Hf2Ru3Ir3 in Pmmm | DFT-r2SCAN | distance to the convex hull: 103 meV atom⁻¹ | cohesive energy per atom: 7.16 eV/atom | DOS at the Fermi level: 1.07 per eV per atom | γ_bare: 20.08 mJ/(mol K²) | crystallographic density Dx: 16.87 g/cm^3 | ΔHf (incl. SOC): -0.543 eV/atom
Ni6BSn2 (111) surface in Fm-3m, cubic, thickness t = 13.0 Å | PBEsol+DMFT | Sommerfeld coefficient: 18.549 mJ/(mol K²)
Sc6AgGa5 in Cmmm, orthorhombic | DFT-r2SCAN | distance to the convex hull: 34 meV atom⁻¹ | cohesive energy per atom: 4.03 eV/atom | DOS at the Fermi level: 0.52 per eV per atom | γ_bare: 14.6 mJ/(mol K²) | crystallographic density Dx: 5.31 g/cm^3
Ni4BC in I422 | PBEsol+DMFT | Sommerfeld coefficient: 8.532 mJ/(mol K²)
Ba3Bi2ThO9 in P-3m1, trigonal | DFT-r2SCAN | distance to the convex hull: 55 meV atom⁻¹ | cohesive energy per atom: 5.31 eV/atom | DOS at the Fermi level: 0.03 per eV per atom | γ_bare: 0.9 mJ/(mol K²) | crystallographic density Dx: 7.64 g/cm^3 | ΔHf (incl. SOC): -2.436 eV/atom
CoRhSi in P4/nmm, tetragonal | DFT-r2SCAN | distance to the convex hull: 60 meV atom⁻¹ | cohesive energy per atom: 5.47 eV/atom | DOS at the Fermi level: 0.38 per eV per atom | γ_bare: 2.73 mJ/(mol K²) | crystallographic density Dx: 8.55 g/cm^3
La8Rh2Ir3 in C2/m, monoclinic | DFT-r2SCAN | distance to the convex hull: 31 meV atom⁻¹ | cohesive energy per atom: 5.59 eV/atom | DOS at the Fermi level: 0.61 per eV per atom | γ_bare: 18.8 mJ/(mol K²) | crystallographic density Dx: 7.82 g/cm^3 | ΔHf (incl. SOC): -0.670 eV/atom
BaSrAuGeSi2 in Fmmm, orthorhombic | DFT-r2SCAN | distance to the convex hull: 17 meV atom⁻¹ | cohesive energy per atom: 4.09 eV/atom | DOS at the Fermi level: 0.13 per eV per atom | γ_bare: 1.80 mJ/(mol K²) | crystallographic density Dx: 5.98 g/cm^3 | ΔHf (incl. SOC): -0.693 eV/atom
HfNiP in P-6m2, hexagonal, (0001)-plane biaxial strain: +2.4%, cell clamped out of plane | PBEsol+DMFT | Sommerfeld coefficient: 4.635 mJ/(mol K²)
BaRhSbF in P4/nmm, tetragonal | DFT-r2SCAN | distance to the convex hull: 1 meV atom⁻¹ | cohesive energy per atom: 4.81 eV/atom | DOS at the Fermi level: 0.34 per eV per atom | γ_bare: 3.24 mJ/(mol K²) | crystallographic density Dx: 6.89 g/cm^3 | ΔHf (incl. SOC): -2.078 eV/atom
V2NiPt3 in Cmmm, orthorhombic | DFT-r2SCAN | distance to the convex hull: 60 meV atom⁻¹ | cohesive energy per atom: 5.67 eV/atom | DOS at the Fermi level: 0.92 per eV per atom | γ_bare: 13.02 mJ/(mol K²) | crystallographic density Dx: 14.82 g/cm^3 | ΔHf (incl. SOC): -0.491 eV/atom
D0a MoNi3 | DFT-r2SCAN | vibrational contribution to the entropy at 50 K: 4.8 J/(mol K) | vibrational contribution to the entropy at 100 K: 26.8 J/(mol K) | vibrational contribution to the entropy at 200 K: 74.8 J/(mol K) | vibrational contribution to the entropy at 298 K: 110.0 J/(mol K) | vibrational contribution to the entropy at 600 K: 176.4 J/(mol K) | vibrational contribution to the entropy at 1000 K: 226.8 J/(mol K)
1T-VSeS in P3m1, trigonal | PBEsol+DMFT | Sommerfeld coefficient: 10.299 mJ/(mol K²)
HfRu2B2 in I4/mmm, tetragonal | PBEsol+DMFT | Sommerfeld coefficient: 6.885 mJ/(mol K²)
SnNi3 in I4/mmm, tetragonal | PBEsol+DMFT | Sommerfeld coefficient: 11.020 mJ/(mol K²); vs expt.: SnNi3 (P63/mmc): Sommerfeld coefficient = 9 mJ/(mol K²) (from the heat capacity, on a polycrystal)
Ti4Pt5Al in P4/mmm, on the lattice of Ti4Ru5Al | PBEsol+DMFT | Sommerfeld coefficient: 30.36 mJ/(mol K²)
C24H24Cl6Sb in P-1, triclinic | r2SCAN+rVV10 | distance to the convex hull: 93 meV atom⁻¹ | cohesive energy per atom: 4.76 eV/atom | DOS at the Fermi level: 0.04 per eV per atom | γ_bare: 6.0 mJ/(mol K²) | crystallographic density Dx: 1.78 g/cm^3 | ΔHf (incl. SOC): -0.178 eV/atom
NiAs-type MoN in P63/mmc, +5.4% shear strain between [11-20] and [1-100] | PBEsol+DMFT | Sommerfeld coefficient: 2.526 mJ/(mol K²)
CdGaSbS in R3m, rhombohedral | r2SCAN+rVV10 | CV at 50 K: 35.6 J/(mol K) | CV at 100 K: 64.4 J/(mol K) | CV at 200 K: 87.2 J/(mol K) | CV at 298 K: 93.6 J/(mol K) | CV at 600 K: 98.0 J/(mol K) | CV at 1000 K: 99.2 J/(mol K)
Ta2WMoP4 in P3m1 | PBEsol+DMFT | Sommerfeld coefficient: 8.808 mJ/(mol K²)
Cs2RbSnSb2 in Ibam, orthorhombic | r2SCAN+rVV10 | distance to the convex hull: 75 meV atom⁻¹ | cohesive energy per atom: 2.40 eV/atom | DOS at the Fermi level: 0.36 per eV per atom | γ_bare: 5.10 mJ/(mol K²) | crystallographic density Dx: 4.42 g/cm^3 | ΔHf (incl. SOC): -0.499 eV/atom
Ti2MnNi2Al5 in P4/mbm | DFT-r2SCAN | distance to the convex hull: 76 meV atom⁻¹ | cohesive energy per atom: 4.46 eV/atom | DOS at the Fermi level: 0.46 per eV per atom | γ_bare: 10.9 mJ/(mol K²) | crystallographic density Dx: 4.66 g/cm^3
Sr2HoMoO6 in P21/c, monoclinic | harmonic phonons (r2SCAN+U, with PBEsol+U's Born charges) | lattice vibrational entropy at 298 K from r²SCAN+U harmonic phonons: 240 J/(mol K) | phonon heat capacity at 298 K in the harmonic approximation (r2SCAN+U): 205 J/(mol K) | lowest vibrational frequency among modes that double the unit cell (r2SCAN with Hubbard U, negative for an unstable mode): 58 cm⁻¹ | first phononic bandgap edge ratio f_upper/f_lower from r2SCAN+U (1 when there is no gap): 1.12 | highest Γ-point phonon frequency without LO-TO splitting (r2SCAN+U): 787 cm⁻¹ | imaginary soft-mode frequency from r2SCAN with a Hubbard U correction (most negative value, 0 if none): 0 cm⁻¹
VTaCTe2 in P3m1, trigonal | PBEsol+DMFT | Sommerfeld coefficient: 3.300 mJ/(mol K²)